Mn3SnC (space group Pm-3m) (biaxially strained by -2% in the (001) plane) was studied in DFT-LDA, where its mean density of states in a window of roughly ±0.2 eV centred on EF equals 0.781 states/eV per atom, its spin polarisation of the electronic states near the Fermi level equals -38.64 % and its highest spin moment of any atom equals 0.971 μ_B. As measured, unstrained Mn3SnC (cubic antiperovskite, Pm-3m) has an ordered moment of 2.4 μB (powder, for Mn, neutron diffraction).
NbRh3 (space group Pm-3m) was studied in r²SCAN, where its mean density of states in a window of roughly ±0.2 eV centred on EF equals 0.517 states/eV per atom and its average electron speed at the Fermi level equals 5.657 10⁵ m/s.
Within GGA-PBEsol, ZrHfC2 (space group P4/mmm) is found to have a mean density of states in a window of roughly ±0.2 eV centred on EF of 0.141 states/eV per atom, a Voigt–Reuss–Hill shear modulus of 180.1 GPa, a Hill Young's modulus EH of 434.1 GPa, an elastic constant C11 of 477.9 GPa, an elastic constant C12 of 151.8 GPa and an elastic constant C13 of 106.4 GPa.
Within PBE+D3(BJ), ZrSnSe4 (space group P2/m) (at the lattice parameters of TiSnSe4) is found to have a mean density of states in a window of roughly ±0.2 eV centred on EF of 0.243 states/eV per atom.
AlB2-type ScB2 (space group P6/mmm) (under 5 GPa pressure) was studied in DFT-LDA, where its mean density of states in a window of roughly ±0.2 eV centred on EF equals 0.300 states/eV per atom and its average electron speed at the Fermi level equals 6.098 10⁵ m/s.
Hf2Ge (space group I4/mcm) (+2.4% biaxial (001) strain at constant perpendicular cell length) was studied in GGA-PBEsol (remark: doubtful: the k-mesh, or the interpolation on it, may be too coarse), where its mean density of states in a window of roughly ±0.2 eV centred on EF equals 0.361 states/eV per atom.
Within DFT-LDA, YPb3 (space group Pm-3m) (at the lattice parameters of YIn3) (remark: doubtful) is found to have a mean density of states in a window of roughly ±0.2 eV centred on EF of 0.467 states/eV per atom and an average electron speed at the Fermi level of 6.687 10⁵ m/s.
Within r²SCAN, the (010) surface of CoNiAl2 (space group Pmc21) (9.8 Å film) is found to have a mean density of states in a window of roughly ±0.2 eV centred on EF of 0.490 states/eV per atom.
L12 YPt3 (space group Pm-3m) was studied in rev-vdW-DF2, where its mean density of states in a window of roughly ±0.2 eV centred on EF equals 0.668 states/eV per atom and its average electron speed at the Fermi level equals 4.128 10⁵ m/s.
HfC (space group Fm-3m) (at the lattice parameters of TaC) was studied in GGA-PBE, where its mean density of states in a window of roughly ±0.2 eV centred on EF equals 0.137 states/eV per atom.
Within r²SCAN, fcc K is found to have a mean density of states in a window of roughly ±0.2 eV centred on EF of 0.730 states/eV per atom, an average electron speed at the Fermi level of 8.622 10⁵ m/s, a Voigt–Reuss–Hill shear modulus of 1.16 GPa, a Hill Young's modulus EH of 3.13 GPa, an elastic constant C11 of 3.82 GPa and an elastic constant C12 of 3.24 GPa. Experimentally, K (bcc, Im-3m) has a shear modulus of 1.3 GPa and a Young's modulus of 3.53 GPa.
rock salt ScSe was studied in GGA-PBE, where its mean density of states in a window of roughly ±0.2 eV centred on EF equals 0.635 states/eV per atom, its average electron speed at the Fermi level equals 6.317 10⁵ m/s, its Voigt–Reuss–Hill shear modulus equals 40.06 GPa, its Hill Young's modulus EH equals 103.4 GPa, its elastic constant C11 equals 197.5 GPa and its elastic constant C12 equals 25.09 GPa.